[r2SCAN] α′-Ag3In [Pm-3m], Ni substituting for Ag, 8.33% Ni: average nearest-neighbor distance at the 12-coordinate dopant site = 2.889 Å, atomic volume change ΔΩ/Ω_0 = -2.629 %
[r2SCAN+rVV10] Rb4OCl [C2/c]: Bader volume averaged over Rb sites = 45.9 Å3, Bader volume averaged over O sites = 23.6 Å3, Bader volume averaged over Cl sites = 44.1 Å3
[r2SCAN+rVV10] C9H5N3 [P21/c]: energy above hull (E_hull) = 285 meV/atom, cohesive energy = 5.48 eV atom⁻¹, calculated density = 1.47 g cm⁻³
[r2SCAN] CuBO2 [I-42d], at 600 K: phonon frequency below which 50% of the heat is carried = 305 cm-1, phonon frequency below which 90% of the heat is carried = 740 cm-1
[r2SCAN+U] CsCrAs2O7 [P21/c]: c-axis electron effective mass = 1.8 m_e, electron effective mass m_e* along the b direction = 7.6 m_e
[r2SCAN] Fe5Si3 [I4/mcm]: G = 108 GPa, E-modulus = 273 GPa, negative ratio of transverse to axial strain = 0.26, calculated density = 6.67 g cm⁻³, bulk modulus = 187 GPa, universal anisotropy index A^U = 0.36 [experiment: Fe5Si3 (P63/mcm): Young's modulus = 225 GPa (polycrystal, 273 K, flexural resonance), density = 6.474 g/cm³ (X-ray), bulk modulus = 172 GPa (Synchrotron XRD to 96 GPa)]
[r2SCAN] RhTi2S4 [C2/m]: C46 = 8.7 GPa
[r2SCAN] CaRuIn5 [P4/mmm]: calcium 3d density of states at the Fermi energy per eV per calcium atom = 0.40, ruthenium 4d density of states at the Fermi energy per eV per ruthenium atom = 0.96, indium 5s density of states at the Fermi energy per eV per indium atom = 0.065, indium 5p density of states at the Fermi energy per eV per indium atom = 0.28
[r2SCAN+rVV10] AgInSe2 [P3m1], (10-10) surface plane, outermost layer a half layer of InSe, subsurface AgSe: γ_avg = 0.33 J/m^2, directionally averaged mean tensile surface stress f = 0.3 N/m
[r2SCAN] MnPaSe3 [Cmcm]: abs(m_spin) on Mn (SOC) = 4.28 Bohr magnetons, abs(m_spin) on Pa (SOC) = 0.79 Bohr magnetons
[r2SCAN] Ti2GaAl5 [Pbam]: nearest-neighbour Al–Al distance = 2.78 Å, d_NN(Ti–Al) = 2.78 Å, d_NN(Ga–Al) = 2.79 Å
[r2SCAN+rVV10] GeS(100)/HgCdO2(100) interface: ideal work of separation = 0.66 J/m^2, shortest interatomic distance across the interface = 1.98 Å, interface dipole barrier = -0.06 eV
[r2SCAN] LaZr2 [Cmcm]: formation energy per atom = 0.11 eV atom⁻¹
[r2SCAN] GeS2 [I-42d]: electron effective mass = 1.17 m_e
[r2SCAN] BaPd2SnAs [P4/nmm]: ħω_p = 4.47 eV, rms Fermi velocity ⟨v_F²⟩^(1/2) = 5.67 ×10⁵ m/s, figure of merit ρ_0λ = 14.6 ×10⁻¹⁶ Ω m², minimum unscreened plasma frequency = 3.42 eV, maximum Drude plasma frequency = 4.92 eV, product of bulk resistivity and mean free path (ρ_0λ) along the optimal axis = 12.4 ×10⁻¹⁶ Ω m²
[r2SCAN+rVV10] La4SbAs2P [P2/m]: C44 = 56.1 GPa, C55 = 55.8 GPa, C66 = 42.3 GPa, C15 = -18.1 GPa, C25 = 18.1 GPa, C35 = 0.3 GPa